crystal; space group; case; experimental value; theory; remark; result
Ga2AlPAs2; P3m1; -; -; HSE06 hybrid DFT; -; calculated E_gap 2.0 eV
trigonal SiO2(01-11) on rhombohedral Al2O3(01-12), fit 2; -; -; -; r2SCAN+rVV10; -; "ideal work of separation 1.46 J m-2; shortest interatomic distance across the interface 1.56 Å; interface dipole potential 0.715 eV"
Ba5Ta4O15; P-3m1; V(O), 6i site, fractional coordinates 0.16, 0.84, 0.39, growth regime where this defect forms most readily; -; r2SCAN with HSE06 band edges; further charges may be stable; defect formation energy at mid-gap -2.00 eV
InAlPAs; P3m1; uniaxial [1-100] strain of -4.5%, laterally clamped; -; DSH; -; calculated E_gap 1.9 eV
Cs2RbNpCl6; P2_1/c; -; -; r2SCAN+rVV10; -; "energy above the convex hull 29 meV/atom; cohesive energy (E_coh) 3.93 eV/atom; crystallographic density D_x 3.63 g/cm³; E_form (SOC) -2.391 eV/atom"
α-zinc phosphate; -; -; Zn3(PO4)2 (phase not stated): formation enthalpy = -2899.5 kJ/mol, or -2.3116 eV/atom (298 K); r2SCAN meta-GGA; -; formation energy from the elements -2.1 eV/atom
Zr3SiC; Cmcm; (001) surface, ending in Zr over C; -; r2SCAN meta-GGA; -; work function φ 3.4 eV
GaN covered by a-Al2Hf2O7; -; -; -; r2SCAN with hybrid band edges; "a learned potential made the glass; this method failed a lab check: barrier for electrons"; conduction band offset (Al2Hf2O7 relative to GaN) 2.356 eV
UI3Cl; C2/m; -; -; r2SCAN+rVV10; -; "in-plane effective mass of holes 11 m0; effective hole mass for density of states calculations 4.8 m0; effective density of states at the valence band edge at 300 K 2.6e+20 cm^-3; valence-band separation E_v1 − E_v2 within the VBM spin channel 0.00 eV; magnitude of the VBM offset between spin channels 0.28 eV"
thiospinel CuNi2S4; -; -; -; r2SCAN meta-GGA; metallic, and in good metals electrons carry most of the heat; "K/G 2.65; longitudinal elastic wave velocity (v_l) 5.93 km s⁻¹; transverse sound velocity 2.97 km s⁻¹; average sound speed v_avg 3.33 km s⁻¹; Debye characteristic temperature 398 K; κ_L,min 1.1 W m-1 K-1"
In2S3; Immm; -; In2S3 (R-3c): volume = 21.83 Å³/atom (diffraction); r2SCAN+rVV10; -; cell volume per atom 23 Å³/atom
MnSbO2(PO4); Pbcn; -; -; r2SCAN+U shifted to the HSE06 gap; -; "refractive index at 589 nm for light polarized along a 1.89; n (E ∥ b, λ = 589 nm) 1.89; c-axis refractive index at 589 nm 1.90"